{"formula": "monoclinic BiCsO₂", "sg": "P2₁/c, No. 14", "xc": "r2SCAN+rVV10", "lowest zone-centre optical mode frequency [cm-1]": 21, "highest Γ-point phonon frequency including LO–TO splitting [cm-1]": 616}
{"formula": "orthorhombic BiCs₂H₂In", "sg": "Imm2, No. 44", "xc": "r2SCAN+rVV10", "atomic volume [Å^3/atom]": 30.7}
{"formula": "tetragonal LiPS₄Zn", "sg": "I4̄, No. 82", "xc": "r2SCANh", "atomic volume [Å^3/atom]": 21.3, "observed": "volume 20.96 Å³/atom (diffraction)"}
{"formula": "(0 0 1) ZrSi2-type HfSi₂ surface", "xc": "DFT-PBE", "work function Φ [eV]": 4.28, "observed": "HfSi2 (Cmcm): work function 4.51 eV (298 K)"}
{"formula": "hexagonal Pt₃Y₅", "sg": "P6₃/mcm, No. 193", "xc": "DFT-r2SCAN", "rms Fermi velocity [10⁵ m/s]": 2.47}
{"formula": "KZn2O(BO3)", "sg": "R3", "xc": "DFT-r2SCAN", "theoretical direct band gap [eV]": 3.07}
{"formula": "rhombohedral FHY", "sg": "R3̄m, No. 166", "xc": "r2SCAN+rVV10", "lowest plasma energy Ep over electric-field directions [eV]": 0.95, "total solar absorptance of a smooth, flat surface [%]": 60, "localized surface plasmon resonance quality factor −ε1/ε2 at 633 nm": 0.00, "optical reflectivity at a wavelength of 633 nm [%]": 37}
{"formula": "cubic Cl₂Sr", "case": "uniaxial strain ε = -4.5% along [111]", "xc": "DFT-PBEsol", "lowest zone-center optical phonon frequency (negative if imaginary) [cm-1]": 135.4, "lattice thermal conductivity at 300 K, averaged over x, y and z [W/(m·K)]": 2.558, "lattice thermal conductivity κ⊥ (normal to c) at 300 K [W/(m·K)]": 2.434, "phonon thermal conductivity along the c-axis at 300 K [W/(m·K)]": 2.807, "average lattice thermal conductivity of the isotopically pure crystal at 300 K [W/(m·K)]": 2.573, "observed": "unstrained Cl2Sr (Fm-3m): thermal conductivity 2.3 W/(m K) (300 K)"}
{"formula": "orthorhombic Nb₃Pt₄Sn₄", "sg": "Pmm2, No. 25", "xc": "r2SCAN with spin-orbit coupling", "average spin splitting at the Fermi level (r2SCAN) [meV]": 72}
{"formula": "tetragonal EuS₄SnSr₂", "sg": "P4/mmm, No. 123", "xc": "DFT-r2SCAN", "maximum on-site magnetic moment [μ_B]": 6.82, "μ0M [T]": 0.00, "energy advantage of parallel spin alignment over the best alternative arrangement [meV per magnetic atom]": -3}
{"formula": "hexagonal NbP", "sg": "P6̄m2, No. 187", "xc": "DFT-PBEsol", "crystallographic density Dx [g/cc]": 6.606, "average nearest-neighbor distance ⟨dNN⟩ [Å]": 2.523, "lattice constant a [Å]": 3.291, "lattice constant c [Å]": 3.320, "average nearest-neighbor distance at the 6-coordinate P site [Å]": 2.523, "observed": "NbP (tetragonal, I41md): density 6.5 g/cm³ (298 K)"}
{"formula": "RbTlO", "sg": "C2/m", "xc": "r2SCAN+rVV10", "crystallographic density Dx [g/cc]": 6.83, "signed distance to the hull of all other phases (positive above) [meV/atom]": -104, "cohesion energy [eV atom⁻¹]": 3.12}
{"formula": "trigonal CaMg₂N₂", "sg": "P3̄m1, No. 164", "xc": "DFT-HSE06", "atomic volume [Å^3/atom]": 13.0}
{"formula": "PdTe", "sg": "P63/mmc", "case": "on the lattice of ScTe", "xc": "DFT-PBE", "average DOS within approximately ±0.2 eV of the Fermi level [states/eV per atom]": 0.639}
{"formula": "fcc Re", "xc": "DFT-r2SCAN", "ρ(300 K) [μΩ·cm]": 12.0, "observed": "Re (P63/mmc): resistivity 19.2 μΩ cm"}
{"formula": "hexagonal C₂TaV", "sg": "P6̄m2, No. 187", "case": "keeping the TaNbC₂ lattice", "xc": "DFT-r2SCAN", "remark": "doubtful", "direction-averaged Drude plasma frequency [eV]": 3.449, "in-plane Drude plasma frequency [eV]": 3.585, "ħω_p,c [eV]": 3.159, "bulk resistivity × MFP, directional mean [10⁻¹⁶ Ω m²]": 16.95, "product of resistivity and electron mean free path in the ab plane [10⁻¹⁶ Ω m²]": 16.31, "bulk resistivity × MFP, c direction [10⁻¹⁶ Ω m²]": 18.39}
{"formula": "trigonal NTaTi", "sg": "P3m1, No. 156", "xc": "DFT-PBE", "atomic volume [Å^3/atom]": 13.0}
{"formula": "hexagonal CeF₄LaTe", "sg": "P6₃mc, No. 186", "xc": "r2SCAN+U", "modulus of rigidity [GPa]": 41, "E-modulus [GPa]": 108}
{"formula": "rhombohedral CrI₆W", "sg": "R3, No. 146", "xc": "r2SCAN+rVV10, averaged at 300 K", "average effective mass of holes [m_e]": 2.05}
{"formula": "tetragonal AlLaPt", "sg": "P4/nmm, No. 129", "xc": "DFT-r2SCAN", "crystallographic density Dx [g/cc]": 9.02, "signed distance to the hull of all other phases (positive above) [meV/atom]": 32, "cohesion energy [eV atom⁻¹]": 5.49, "N(EF) [per eV per atom]": 0.59}
{"formula": "AlBN2", "sg": "R3m", "xc": "MS2", "theoretical band-gap energy [eV]": 3.29}
{"formula": "tetragonal Ag₂AlTi", "sg": "P4mm, No. 99", "case": "keeping the TiCu₂Al lattice", "xc": "DFT-PBEsol", "ρ(300 K) [μΩ·cm]": 15.4}
{"formula": "Si", "sg": "Ia-3", "xc": "LAK", "crystallographic density Dx [g/cc]": 2.50, "signed distance to the hull of all other phases (positive above) [meV/atom]": 266, "N(EF) [per eV per atom]": 0.00, "observed": "density 2.559 g/cm³ (Si-III (gamma), cubic, metastable, after pressure release)"}
{"formula": "hexagonal BMnN₂", "sg": "P6̄m2, No. 187", "xc": "rVV10", "atomic volume [Å^3/atom]": 12.7}
{"formula": "orthorhombic Cl₂K₃RbS₃", "sg": "Pmn2₁, No. 31", "xc": "r2SCAN+rVV10", "magnetic moment per atom [Bohr magnetons per atom]": 0.00}
{"formula": "monoclinic Sr₂(C₂HO₄)₂(C₂O₄)·2H₂O", "sg": "P2₁/c, No. 14", "xc": "DFT-HSE06", "theoretical band-gap energy [eV]": 4.62}
{"formula": "trigonal Al₃PSb₂", "sg": "P3m1, No. 156", "xc": "TPSS", "enthalpy of formation [eV atom⁻¹]": -0.22}
{"formula": "tetragonal K₂OPt", "sg": "P4/mmm, No. 123", "xc": "DFT-HSE06", "atomic volume [Å^3/atom]": 31.8}
{"formula": "hexagonal CePdSb", "sg": "P6₃mc, No. 186", "xc": "DFT-r2SCAN", "crystallographic density Dx [g/cc]": 8.29, "signed distance to the hull of all other phases (positive above) [meV/atom]": -91, "cohesion energy [eV atom⁻¹]": 4.73, "N(EF) [per eV per atom]": 0.07}
{"formula": "hexagonal BN", "sg": "P6̄m2, No. 187", "case": "nanosheet, thickness of 3 layers", "xc": "DFT (LDA)", "cleaving energy [J/m2]": 0.19}
{"formula": "hexagonal Si₂Y", "sg": "P6/mmm, No. 191", "xc": "PET-OMat-S (machine-learned potential)", "arithmetic mean of the Voigt and Reuss shear moduli [GPa]": 11.84, "Hill-averaged Young's modulus [GPa]": 33.80, "C11 [GPa]": 93.10, "C12 [GPa]": 92.06, "C13 [GPa]": 56.58, "C33 [GPa]": 107.3}
{"formula": "Pt2Cu7Al7", "sg": "C2/m", "xc": "DFT-r2SCAN", "crystallographic density Dx [g/cc]": 7.55, "signed distance to the hull of all other phases (positive above) [meV/atom]": 100, "cohesion energy [eV atom⁻¹]": 4.39, "N(EF) [per eV per atom]": 0.24}